DFT results

Crystal	Space group	System	Theory	Remark	Result	experiment
ML PtSe₂/CoSi₂(111)	-	-	r2SCAN+rVV10	-	rigid work of separation 0.724 J/m²; out-of-plane spacing between the 2D layer and the electrode 2.51 Å; WF of the contact 5.24 eV; vacuum level shift on adding the 2D layer -0.389 eV	-
CoLi₂O₈W₂	P1̄	-	r2SCAN+U	-	splitting between the top valence band and the next same-spin band 0.08 eV	-
FeGa₄IrSc₂	Amm2	-	DFT (r2SCAN)	-	density of states at the Fermi level 0.51 per eV per atom	-
As₂O₇Zr	P2₁/c	-	r2SCAN with spin–orbit coupling	-	spin splitting ΔEVB 0.00 meV; valence-band spin-splitting coefficient α 0.00 eV Å; spin splitting ΔCB 0.00 meV; linear spin-splitting coefficient of the conduction band 0.00 eV Å	-
C-type O₃Sm₂	-	-	DFT (r2SCAN)	-	ΔHf -3.7 eV per atom	formation enthalpy = -1814.4 kJ/mol (cubic, 298 K)
AuBr₃I₄K₈	R3̄m	-	r2SCAN+rVV10	-	energy above hull (E_hull) 24 meV per atom; cohesive energy per atom 2.94 eV per atom; crystal density 3.35 g/cm^3; formation energy per atom including spin-orbit coupling -1.582 eV per atom	-
InS	-	sheet	DFT-PBEsol	-	valence band maximum below the vacuum level 6.4 eV	-
LaRu2GeP	I4mm	-	DFT (r2SCAN)	-	interband part of Im ε(ω) at a photon energy of 0.5 eV 16; interband part of Im ε(ω) at a photon energy of 0.75 eV 22; interband part of Im ε(ω) at a photon energy of 1 eV 21; interband part of Im ε(ω) at a photon energy of 1.25 eV 15; interband part of Im ε(ω) at a photon energy of 1.5 eV 13; interband part of Im ε(ω) at a photon energy of 2 eV 15	-
AmCu₃S₃	P3̄1m	-	DFT (r2SCAN)	-	spontaneous magnetization 0.55 T; spin polarization at the Fermi level 100 %	-
Cd₅S₄Se	I4/m	ε_[001] = +1%, uniaxial	HSE03	-	threshold energy for strong absorption (10 per micrometer) 2.987 eV; power reflection coefficient at 589 nm 25.98 %; index of refraction n for 589 nm light 3.079; extinction coefficient k at 589 nm 0.007; index of refraction n for 193 nm light 1.615; extinction coefficient k at 193 nm 1.972	-
Rb₃Se₂Te	P6̄2m	-	r2SCAN+rVV10	-	ΔHf -1.1 eV per atom	-
HfMn₂Nb	I4/mmm	-	DFT (r2SCAN)	-	B0 117 GPa	-
NiAl(111) deposited on RbSmO₂(0001)	-	-	r2SCAN+rVV10 with HSE06 band edges	this method failed a lab check: a barrier's change between two metals on one substrate; 4f levels left out	ΦBn 4.19 eV; ΦBp 0.69 eV	-
CdO₂Zn	Pmn2₁	-	DFT (r2SCAN)	-	electron effective mass m* 0.11 m_0	-
bixbyite-type N₂OZr₂	Ibca	-	hybrid DFT (HSE06)	-	calculated smallest valence-to-conduction band separation at the same k-point 2.88 eV	-
Cl₈Na₆Tl	Fm3̄m	-	r2SCAN+rVV10	-	splitting between the top valence band and the next same-spin band 2.07 eV	-
GeTiZr	P4/nmm	-	MACE-MPA-0 (machine-learned potential)	-	V/N 18 Å³/atom	-
AlO₆Tm₃	R3̄	-	DFT (r2SCAN)	4f moments left out	total magnetic moment per atom 0.0 μB per atom	-
Ag₈Se	Cmmm	-	DFT (r2SCAN)	-	ΔHf 0.0 eV per atom	-
Sr₃P₂O₈(011̄2)/InP(110) stack	-	-	r2SCAN+rVV10	-	work of separation per unit area 0.495 J/m²; closest atomic contact across the interface 2.31 Å; interfacial dipole shift -1.46 eV	-
K3LaO3	Imma	-	DFT (r2SCAN)	-	energy above hull (E_hull) 48 meV per atom; cohesive energy per atom 4.23 eV per atom; crystal density 3.26 g/cm^3	-
SbZn	P2₁/c	-	DFT (r2SCAN)	-	r²SCAN bandgap excluding SOC 0.23 eV	SbZn (Pbca): band gap = 0.5 eV
AlC₂Mo₂V	P6₃/mmc	in the TiMo₂AlC₂ lattice	hybrid DFT (HSE06)	-	calculated VBM–CBM gap 0.0 eV	-
AlBiGaSe₄	P4/nnc	-	r2SCAN+rVV10	-	Se c-axis RMS displacement at 298 K 0.104 Å; u_rms,⊥c(Se, 298 K) 0.113 Å	-
Ga2AlNAs2	P3m1	-	hybrid DFT (HSE06)	-	average DOS within approximately ±0.4 eV of the Fermi level 0.053 states/eV per atom	-
PbSe	Cmcm	p-type carriers	r2SCAN with spin–orbit coupling	The undoped crystal's own electrons and holes change the coefficient by 10 μV/K or more up to 10¹⁹ per cm³ at 900 K, and the second set's often at heavier doping and lower temperature too. Those values hang on the gap, and on giving electrons and holes the same relaxation time. r2SCAN usually makes a gap too narrow. HSE06 gives these bands a gap of 0.88 eV	Seebeck coefficient at 300 K and a carrier concentration of 1e+18 cm⁻³ 486 uV/K; Seebeck coefficient at 300 K and a carrier concentration of 1e+19 cm⁻³ 294 uV/K; Seebeck coefficient at 300 K and a carrier concentration of 1e+20 cm⁻³ 128 uV/K; Seebeck coefficient at 300 K and a carrier concentration of 1e+21 cm⁻³ 45 uV/K	-
C₂Y₃	P3̄m1	-	r2SCAN+D4	-	crystal density 4.59 g/cm^3; E_hull (compound itself excluded from the hull) 10 meV per atom; N(EF) 0.34 per eV per atom	-
PbₓBa₁₋ₓS (x = 0.745)	Fm3̄m	configurationally random alloy	r2SCAN+rVV10	-	mean Pb–S NN distance 3.01 Å; mean Ba–S NN distance 3.11 Å	-
ZnTe(110)/BaO(100), lattice match 2	-	-	r2SCAN+rVV10 with HSE06 band edges	-	band offset VBM(ZnTe) − VBM(BaO) 0.00293 eV; band offset CBM(ZnTe) − CBM(BaO) -1.19 eV	-
Y2CoNi3	R-3m	-	DFT (r2SCAN)	-	crystal density 7.51 g/cm^3	-
Ti2FePtSb2	I-42d	C on Sb's site, in the growth that favours it most	r2SCAN with HSE06 band edges	further charges may be stable	defect formation energy at the valence band maximum (q = +2) 3.92 eV; defect formation energy at the valence band maximum (q = +1) 4.39 eV; defect formation energy at the valence band maximum (q = -1) 5.78 eV	-
amorphous tin zinc oxide (Sn₀.₇₉Zn₀.₂₁O₁.₇₉)	-	-	r2SCAN+rVV10	a learned potential made the glass	mass per unit volume 6.353 g/cm^3; Young modulus 121.110 GPa; avg. CN of cations 5.559; mean bond length ⟨d⟩ 2.054 Å; formation energy E_f -1.711 eV per atom	-